First-principles data

We ran r2SCAN with spin–orbit coupling on tetragonal NaAg4F5 (space group I4/m, tetragonal) and found that its r2SCAN band gap with spin-orbit coupling is 0.64 eV. When hexagonal BaFe2Al9 (space group P6/mmm, hexagonal) is calculated with DFT (r2SCAN), the bulk modulus B is 79 GPa. In the lab, BaFe2Al9 (P6/mmm) shows a bulk modulus of 75 GPa (295 K, synchrotron powder XRD to 7 GPa). When AlB2-type MnB2 (space group P6/mmm) (at 600 K) is calculated with DFT (r2SCAN), the frequency below which phonons contribute 50% of κL is 143 cm-1 and the frequency below which phonons contribute 90% of κL is 552 cm-1. We ran DFT (r2SCAN) on tetragonal Ca3AgZn2 (space group P4/mmm, tetragonal) and found that its electronic density of states at the Fermi level N(EF) is 0.67 per eV per atom. When tetragonal Al5WCo4 (space group P4/mmm, tetragonal) is calculated with HISS, the volume per atom is 11.7 Å^3/atom. We ran r2SCAN+rVV10 on the tetragonal BaTiO3(100)/cubic PbS(110) interface and found that its work of separation (WoS) is 0.888 J/m², its minimum distance across the interface d_min is 2.49 Å and its interface dipole is 0.303 eV. When dilute Ta-site La in beta-Ta2N is calculated with DFT (r2SCAN), the dissolution energy at saturation is 3.15 eV and the relaxation volume ΔV_rel is 12.1 Å³ per solute atom. When VCuO2 (space group P63/mmc) is calculated with TM, the volume per atom is 10.2 Å^3/atom.